Computed values

Task: estimate the MACE-MPA-0 (machine-learned potential) result for Zn2SiGeP4 [I-4].
Answer: isotropic shear modulus μ (Hill approximation) 39.48 GPa, Young's modulus (Voigt–Reuss–Hill average) 102.4 GPa, maximum phonon frequency at Γ (simulation cell) 413.6 cm⁻¹, enthalpy of mixing ΔH_mix from the I-42d end members ZnSiP2 and ZnGeP2 -4.195 meV/atom, polycrystalline Poisson's ratio ν (Hill average) 0.296 and longitudinal wave speed cL in a polycrystal 6.088 km/s

Task: estimate the r²SCAN+U result for Li6FeCl8 [No. 139].
Answer: EFG tensor eigenvalue Vzz for Fe 20.4 ×10²¹ V/m² and ηQ(Fe) 0.05

Q: What does LAK give for hexagonal P4O10 [R3c]?
A: The volume is 13.6 Å³/atom.
Experiment gives it a volume of 14.59 Å³/atom (diffraction).

Q: What does r2SCAN give for BaZr(AsO4)2 [No. 147]?
A: The distance to the convex hull is 14 meV/atom, the cohesive energy is 5.39 eV/atom and the ρ_calc is 4.47 g cm⁻³.

Task: estimate the r²SCAN+rVV10 shifted to the HSE06 gap result for Li4Ce3Se8 [No. 166].
Answer: calculated blueshift of the absorption onset from the bandgap 0.19 eV, threshold energy for direct absorption of 10 per micrometer 2.10 eV, direct-transition absorption coefficient α(589 nm) 10 per μm and maximum theoretical PV efficiency for a 0.5-micrometer-thick absorber (direct absorption only) 23.1 %

Q: What does r²SCAN+rVV10 give for amorphous N53Si42O5 at 2.909 g/cm³ (remark: a learned potential made the glass)?
A: The harmonic specific heat at 500 K is 0.972 J g⁻¹ K⁻¹ and the harmonic specific heat at 600 K is 1.04 J g⁻¹ K⁻¹.

Task: estimate the r2SCAN result for MgAgAu2 [No. 59].
Answer: 450 nm reflectance 75 %, 550 nm reflectance 84 %, 633 nm reflectance 87 % and 650 nm reflectance 87 %

Task: estimate the r2SCAN result for Hf2TlC MAX phase.
Answer: bulk modulus B0 138 GPa

Task: estimate the PET-OMAD-S+D3(BJ) (machine-learned potential) result for a two-dimensional crystal of Hf3TiS4Se4 [No. 8] (2 layers).
Answer: cleaving energy 0.74 J m-2

Q: What does r2SCAN give for GdAu2(SO4)4 [C2/m]?
A: The number of electrons in occupied 3p states per S atom is 1.2, the centre of gravity of the occupied S 3p states with respect to the top of the valence band is -7.83 eV, the number of electrons in occupied 2p states per O atom is 4.8 and the centre of gravity of the occupied O 2p states with respect to the top of the valence band is -4.66 eV.

Task: estimate the GFN1-xTB (tight binding) result for B20 cobalt monosilicide [No. 198] (-1.5% uniaxial strain along [111]).
Answer: volume 11.4 Å³/atom

Task: estimate the HSE06 result for CaMo6Te6 [No. 174].
Answer: calculated band gap Eg 0.00 eV